{"compound": "Ni2PdPt", "space_group": "P4/mmm", "method": "r2SCAN", "optical dielectric constant (real part, 633 nm)": -17, "imaginary permittivity ε″ at 633 nm": 22}
{"compound": "cubic cesium tellurium chloride (111)/trigonal tin disulfide (0001) junction", "method": "r2SCAN+rVV10", "work of separation (WoS) [J/m²]": 0.244, "minimum interfacial distance [Å]": 3.75, "potential step due to the interface dipole [eV]": -0.188}
{"compound": "calcium nickel iridium germanide Ca₂Ni₄IrGe₃", "space_group": "No. 115", "method": "r2SCAN", "C11 [GPa]": 170, "C12 [GPa]": 68.7, "C13 [GPa]": 113, "C33 [GPa]": 173, "C44 [GPa]": 45.6, "C66 [GPa]": 30.7}
{"compound": "bismuth scandium iridium oxide BiScIrO₆", "space_group": "No. 163", "method": "r2SCAN", "shear elastic modulus [GPa]": 60.7, "modulus of elasticity [GPa]": 157, "Poisson's ratio σ": 0.29, "D_calc [g/cm³]": 7.64, "modulus of hydrostatic compression [GPa]": 119, "universal anisotropic index": 0.63}
{"compound": "intermetallic Ca₂ZnAl₇", "space_group": "No. 115", "method": "r2SCAN", "interband ε2 averaged over 800–2500 nm": 26}
{"compound": "NaAuBr₄·2H₂O", "space_group": "No. 62", "method": "r2SCAN+rVV10 shifted to the HSE06 gap", "index of refraction for a-polarized light (589 nm)": 2.85, "refractive index nb at 589 nm": 1.75, "index of refraction along c at a wavelength of 589 nm": 2.73}
{"compound": "AcRu2Si2", "space_group": "I4/mmm", "method": "r2SCAN", "electronic density of states at the Fermi level N(EF) [per eV per atom]": 0.31}
{"compound": "glassy S₇₃Sb₅Te₂₂", "method": "r2SCAN+rVV10", "remark": "a learned potential made the glass", "harmonic phonon specific heat at 100 K [kJ/(kg K)]": 0.263, "harmonic phonon specific heat at 150 K [kJ/(kg K)]": 0.322, "harmonic phonon specific heat at 200 K [kJ/(kg K)]": 0.358, "harmonic phonon specific heat at 250 K [kJ/(kg K)]": 0.380, "harmonic phonon specific heat at 300 K [kJ/(kg K)]": 0.394, "harmonic phonon specific heat at 400 K [kJ/(kg K)]": 0.410}
{"compound": "sodium terbium yttrium selenide Na₄Tb₃YSe₈", "space_group": "No. 166", "method": "HSE06", "remark": "4f levels left out", "computed electronic band gap [eV]": 2.6}
{"compound": "intermetallic LaCuZnGa₂", "space_group": "No. 119", "method": "PBEsol", "cell volume per atom [Å^3/atom]": 18}
{"compound": "amorphous SiO₂/largely crystalline HfO₂ stack with an Ga–Y oxide layer, 50% Ga and 50% Y", "method": "r2SCAN", "remark": "a learned potential made the glass", "ΔVT [V]": -0.249, "increase in total thickness (Δd) [Å]": 2.283, "energy per cation relative to the crystalline oxide [eV]": 0.092}
{"compound": "copper magnesium oxide CuMgO₂", "space_group": "No. 67", "method": "Boltzmann equation in the hybrid HSE06", "coherence (tunnelling) conductivity normalised to total κL at 300 K (HSE06 + BTE) [%]": 2.36, "mean phonon Γ/ω (HSE06, 300 K) [%]": 1.5}
{"compound": "KSb", "space_group": "P21/c", "method": "an optimally tuned hybrid with spin-orbit coupling", "computed electronic band gap [eV]": 1.4, "expt.": "band gap 0.9 eV"}
{"compound": "orthorhombic tantalum iridium telluride (001)/cubic hafnium nitride (100) junction", "method": "r2SCAN+rVV10", "work of separation (WoS) [J/m²]": 1.25, "minimum interfacial distance [Å]": 2.88, "ΔΦ (film relative to the substrate) [eV]": 2.29}
{"compound": "GaIn₃P₂Sb₂", "space_group": "No. 8", "system": "under 2 GPa pressure", "method": "MACE-MPA-0 (machine-learned potential)", "remark": "without LO-TO splitting", "highest Γ-point phonon frequency [cm^-1]": 322}
{"compound": "CaGe₂O₅", "space_group": "No. 2", "system": "Geᵢ center", "method": "r2SCAN with HSE06 band edges", "remark": "further charges may be stable", "charge-state transition level (4+/2+) referenced to the VBM [eV]": 2.38, "charge-state transition level (4+/2+) under the CBM [eV]": 2.24, "charge-state transition level (2+/0) referenced to the VBM [eV]": 3.56, "charge-state transition level (2+/0) under the CBM [eV]": 1.06}
{"compound": "covellite CuS", "space_group": "P63/mmc", "method": "revPBE", "remark": "without LO-TO splitting", "highest Γ-point phonon frequency [cm^-1]": 421, "expt.": "CuS (hexagonal covellite, P63/mmc): highest zone-centre phonon 471 cm⁻¹ (film, Raman spectroscopy)"}
{"compound": "intermetallic IrAl₅", "space_group": "No. 47", "method": "HSE06", "density of electronic states g(E) within roughly 0.2 eV on either side of the Fermi level [states/eV per atom]": 0.310}
{"compound": "ordered CdSe₀.₇₅S₀.₂₅", "space_group": "No. 31", "method": "r2SCAN and r2SCAN+rVV10", "max. EO coefficient rij [pm/V]": 3.72, "maximum n³r [pm/V]": 57.1, "highest n³r normalized by the relative permittivity in the field direction [pm/V]": 5.83}
{"compound": "manganese hafnium selenide Mn₂HfSe₆", "space_group": "No. 12", "method": "r2SCAN+rVV10", "shear elastic modulus [GPa]": 21.5, "modulus of elasticity [GPa]": 53.2, "Poisson's ratio σ": 0.24, "D_calc [g/cm³]": 6.24, "modulus of hydrostatic compression [GPa]": 28.0, "universal anisotropic index": 4.0}
{"compound": "NiIn2S4", "space_group": "Imma", "method": "r2SCAN", "average Ni Bader charge [e]": 0.91, "average In Bader charge [e]": 1.40, "average S Bader charge [e]": -0.93}
{"compound": "DyTaO4", "space_group": "P2/c", "method": "r2SCAN", "root-mean-square displacement of Dy along one axis at 0 K [Å]": 0.029, "root-mean-square displacement of Ta along one axis at 0 K [Å]": 0.026, "root-mean-square displacement of O along one axis at 0 K [Å]": 0.054}
{"compound": "chromium manganese ruthenium antimonide CrMnRuSb", "space_group": "No. 216", "method": "r2SCAN + spin-orbit coupling", "orbital moment μL of Cr for spins parallel to the a axis [μ_B]": -0.003, "orbital moment μL of Mn for spins parallel to the a axis [μ_B]": 0.013, "orbital moment μL of Ru for spins parallel to the a axis [μ_B]": 0.020}
{"compound": "InPS₄", "space_group": "No. 82", "system": "at a temperature of 600 K", "method": "r2SCAN", "a-axis lattice thermal conductivity of a single 100 nm grain [W/(m·K)]": 1.2, "phonon thermal conductivity in the b direction inside one 100 nm grain [W/(m·K)]": 1.2, "c-axis lattice thermal conductivity of a single 100 nm grain [W/(m·K)]": 1.5}
{"compound": "LaNiRuSn2", "space_group": "I-4m2", "method": "HSE06", "lowest ω_opt(Γ) (< 0 if imaginary) [cm^-1]": 84.15}
{"compound": "cobalt palladium germanide CoPdGe₄", "space_group": "No. 166", "system": "(0001) biaxial strain, ε∥ = -3%, ε⊥ = 0", "method": "r2SCAN", "density of electronic states g(E) within roughly 0.2 eV on either side of the Fermi level [states/eV per atom]": 0.292, "strain energy Es [meV per atom]": 25.17, "half-trace of the in-plane stress tensor (compression negative) [GPa]": -8.662}
{"compound": "ordered Ga₁.₅Al₀.₅O₃", "space_group": "No. 148", "system": "Ho_Ga center, Wyck. 6c, x/a = 0, y/b = 0, z/c = 0.18", "method": "r2SCAN with HSE06 band edges", "remark": "4f levels left out", "charge-state transition level (+/0) referenced to the VBM [eV]": 0.90, "donor ionization energy (+/0) [eV]": 4.38}
{"compound": "C10H14O", "space_group": "Cmc21", "method": "r2SCAN+rVV10", "cell volume per atom [Å^3/atom]": 7}
{"compound": "Bi₂GeO₅", "space_group": "No. 15", "method": "r2SCAN", "E_f [eV/atom]": -1.5}
{"compound": "RbSbF₆", "space_group": "No. 148", "method": "r2SCAN", "optical permittivity ε_opt": 2.01, "ε_ionic": 2.85, "refraction index": 1.42, "double refraction": 0.012, "below-gap reflectance": 0.030, "electronic polarizability [Å³ per formula unit]": 7.76}
{"compound": "NaCd2AlSe3S", "space_group": "Cm", "method": "r2SCANh", "computed smallest valence-to-conduction band gap at the same k-point [eV]": 2.582}
{"compound": "hafnium indium oxide Hf₂InO", "space_group": "No. 194", "method": "PBEsol", "density of electronic states g(E) within roughly 0.2 eV on either side of the Fermi level [states/eV per atom]": 0.630}